| Formula | Space group | Theory | Result | experimental value |
|---|---|---|---|---|
| C15 CaAl2 | Fd-3m | r2SCAN | maximum phonon energy 44 meV | - |
| P41212 TeO2(110) on I-42d CuGaSe2(101) | - | r2SCAN+rVV10 | interfacial work of separation 0.543 J m-2; minimum interfacial distance 1.89 angstrom; interface dipole (ID) -0.773 eV | - |
| C7H9NO3 | No. 14 | r2SCAN+rVV10 | n(N 2p) per atom summed over filled states 4.2; occupied N 2p band centre relative to the VBM -7.49 eV | - |
| Hf5TaSi4 | No. 83 | r2SCAN | density of electronic states at ε_F 0.52 per eV per atom | - |
| CdSe/Zn0.3125Cd0.6875Se0.8125Te0.1875 heterojunction (substrate: Zn0.125Cd0.875Se(001)) | - | HSE06+SOC | conduction-band edge of Zn0.3125Cd0.6875Se0.8125Te0.1875 above that of CdSe 0.241 eV; valence-band edge of CdSe above that of Zn0.3125Cd0.6875Se0.8125Te0.1875 -0.224 eV; computed band gap E_g of CdSe 1.37 eV; computed band gap E_g of Zn0.3125Cd0.6875Se0.8125Te0.1875 1.39 eV | - |
| C15 RbBi2 | - | PBE+D3 | enthalpy of formation -0.3 eV/atom | - |
| Sr2La3NpN6 | C2/m | r2SCAN shifted to the HSE06 gap | refractive index extrapolated to infinite wavelength 2.74; optical permittivity ε_opt 7.52; index of refraction at 589 nm 2.73; optical birefringence (λ → ∞) 0.154; birefringence (λ = 589 nm) 0.660; direct-transition absorption onset at α = 1 × 10⁴ cm⁻¹ 1.39 eV | - |
| ReO3-type AlF3 | - | r2SCAN | bulk elastic modulus 136 GPa | AlF3 (R-3c): bulk modulus 53.06 GPa (powder, 295 K, diamond-anvil X-ray diffraction) |